- VTiRbS4 (Cm, monoclinic): r²SCAN hole mass (along b) 0.72 m_e, hole mass (at 2° from c) 2.7 m_e, hole mass (at 2° from the normal to the bc plane) 13 m_e
- RhCuSiS4 (Imma, orthorhombic): r²SCAN hole mass (along c) 0.84 m_e, hole mass (along a) 1.1 m_e, hole mass (along b) 2.3 m_e
- Pd3Se (Cmcm, orthorhombic): r²SCAN states at the Fermi level per eV per atom of its element (Pd 4d) 0.38, states at the Fermi level per eV per atom of its element (Se 4p) 0.46
- B2 cobalt monosilicide, biaxial ε∥ = -1.5%, (001) plane: r²SCAN lowest optical phonon at the zone centre (negative if imaginary) 296.0 cm⁻¹
- H (P63/mmc): r2SCAN+rVV10 electron density of states mass 0.84 m_e, effective density of conduction states at 300 K 1.9e+19 per cm³, distance to the next conduction band 4.70 eV, hole mass 5.0 m_e, hole density of states mass 20 m_e, effective density of valence states at 300 K 2.3e+21 per cm³
- SnS2 (Fd-3m), -3.6% uniaxial strain along [001]: LDA lowest optical phonon at the zone centre (negative if imaginary) 57.28 cm⁻¹
- germanium dioxide (Cc, monoclinic): r²SCAN lowest optical phonon at the zone centre (negative if imaginary) 33.12 cm⁻¹, mean electronic relative permittivity 2.612, long-wavelength refractive index (mean over directions) 1.616 [measured: GeO2 (P42/mnm): electronic permittivity 4.4 (along c); GeO2 (phase not stated): refractive index 2.016 (at 589 nm, 6-coordinate polymorph)]
- PdSe2 (Pnnm), on the lattice of NiSe2: rMS-RPBEl theoretical band gap 0.00 eV [measured: unstrained PdSe2 (Pbca): band gap 0.4 eV (thermal gap)]
- Sn2InAg2 (P-1, triclinic): r²SCAN states at Fermi level with spin-orbit coupling 0.30 per eV per atom
- cesium dihydrogen arsenate (Fdd2, orthorhombic), conduction electrons: HSE06+SOC Seebeck coefficient at 900 K (doping 1e+18 per cm³) -545 μV/K, Seebeck coefficient at 900 K (doping 1e+19 per cm³) -348 μV/K, Seebeck coefficient at 900 K (doping 1e+20 per cm³) -165 μV/K
- Pd(001) on TiO2-ended SrTiO3(001) (cubic perovskite structure): r2SCAN+rVV10 with HSE06 band edges electron barrier 0.81 eV
- Sr2Zn3SnGe4 (P-4m2): r²SCAN states at Fermi level with spin-orbit coupling 0.21 per eV per atom
- Zn2GeSiP4 (I-4), Fe on Zn's site, site 2c at 0 0.5 0.25: r2SCAN with HSE06 band edges transition level above valence band (+1/0) 0.27 eV, transition level below conduction band (+1/0) 1.62 eV, transition level above valence band (0/-1) 1.19 eV, transition level below conduction band (0/-1) 0.70 eV
- TlNi5As (P4/mmm, tetragonal), lattice fixed to that of Ni5AlAs: r²SCAN mean distance to the nearest neighbour 2.333 Å, mean distance from the Tl site to its 12 nearest neighbours 2.573 Å
- B-phase vanadium dioxide: r²SCAN free path beyond which half of the heat is carried at 300 K by the Boltzmann equation in r2SCAN 38.4 nm, share of the heat-carrying phonons' scattering that is by four-phonon collisions at 300 K by the Boltzmann equation in r2SCAN 7.8 %, rise in the lattice thermal conductivity in r2SCAN at 300 K with one isotope of each element 0.04 %
- CuTa6P2 (P-62m, hexagonal): GGA-PBEsol energy of formation -0.39 eV per atom